Computed values

2H-barium nickelate in No. 194
functional: r2SCAN+U
volume: 13 Å^3/atom
observed: volume = 13.20 Å³/atom (diffraction)

rocksalt strontium sulfide in No. 225
functional: PET-OMat-S (machine-learned potential)
volume: 28 Å^3/atom
observed: volume = 27.14 Å³/atom (diffraction)

rubidium tetrachloroplatinate in No. 123
functional: r2SCAN meta-GGA
volume: 33 Å^3/atom

KLiSe in No. 129
functional: DFT (PBEsol)
volume: 24 Å^3/atom
observed: volume = 24.62 Å³/atom (diffraction)

Na3Li2Ge2S5 in No. 2
functional: r2SCAN meta-GGA
volume: 21 Å^3/atom

TlI in F-43m
functional: DFT (PBE)
volume: 63 Å^3/atom
observed: TlI (Pm-3m): volume = 36.99 Å³/atom (diffraction)

WTaC2 in No. 25
functional: r2SCAN meta-GGA
volume: 11 Å^3/atom

NaCl-type strontium selenide
functional: PET-OMAD-S (machine-learned potential)
volume: 30 Å^3/atom
observed: volume = 30.23 Å³/atom (diffraction)

calcium oxide, pressure: 15 GPa
functional: r2SCAN meta-GGA
volume: 13 Å^3/atom
observed: CaO (Fm-3m) at ambient pressure: volume = 13.91 Å³/atom (diffraction)

LiBiTe2 in No. 166
functional: r2SCAN+rVV10
volume: 29 Å^3/atom

C15 GdFe2 in No. 227
functional: DFT (PBE)
volume: 16 Å^3/atom

antimony telluride in No. 164
functional: r2SCAN+D4
volume: 34 Å^3/atom
observed: Sb2Te3 (R-3m): volume = 31.97 Å³/atom (302 K, diffraction)

LaNi4CuH6 in No. 156
functional: r2SCAN meta-GGA
volume: 9 Å^3/atom

Ti2CN in R3m
functional: DFT (PBEsol)
volume: 12 Å^3/atom

gold
functional: PBE+D3
volume: 17 Å^3/atom
observed: volume = 16.88 Å³/atom (293 K, diffraction)

Ba3CaOCl6 in P63mc
functional: r2SCAN+rVV10
volume: 28 Å^3/atom

CaO2 in Pa-3
functional: r2SCAN+rVV10
volume: 13 Å^3/atom

CsH4F5 in Fdd2
functional: r2SCAN meta-GGA
volume: 14 Å^3/atom

gamma-molybdenum monocarbide, pressure: 20 GPa
functional: r2SCAN meta-GGA
volume: 10 Å^3/atom

Y2As in No. 164
functional: DFT (PBE)
volume: 30 Å^3/atom

NaF in Pm-3m
functional: r2SCAN+rVV10
volume: 11 Å^3/atom
observed: NaF (Fm-3m): volume = 12.44 Å³/atom (303 K, diffraction)

Na3ZnO(PO4) in No. 33
functional: r2SCAN meta-GGA
volume: 13 Å^3/atom

rocksalt plutonium monophosphide
functional: r2SCAN meta-GGA
volume: 23 Å^3/atom
observed: volume = 22.71 Å³/atom (diffraction)

NaSnN in P63mc
functional: DFT (PBE)
volume: 18 Å^3/atom
observed: volume = 17.44 Å³/atom (220 K, diffraction)

CoTiO2(OH)3 in No. 1
functional: r2SCAN+rVV10
volume: 8 Å^3/atom

Sc2Hf5O13 in P1
functional: r2SCAN meta-GGA
volume: 11 Å^3/atom

Pd4PtSnP in No. 129
functional: r2SCAN meta-GGA
volume: 16 Å^3/atom

α-CdSO4 in Pmn21
functional: r2SCAN+rVV10
volume: 12 Å^3/atom
observed: volume = 12.12 Å³/atom (diffraction)

YbCu2Ge2 in I4/mmm
functional: r2SCAN meta-GGA
volume: 17 Å^3/atom

LaGaSiO in No. 129
functional: DFT (PBEsol)
volume: 19 Å^3/atom

LiYCu2As2 in No. 164
functional: r2SCAN meta-GGA
volume: 16 Å^3/atom

GaBP2 in No. 156, pressure: 6 GPa
functional: PET-MAD-S 1.6 (machine-learned potential)
volume: 15 Å^3/atom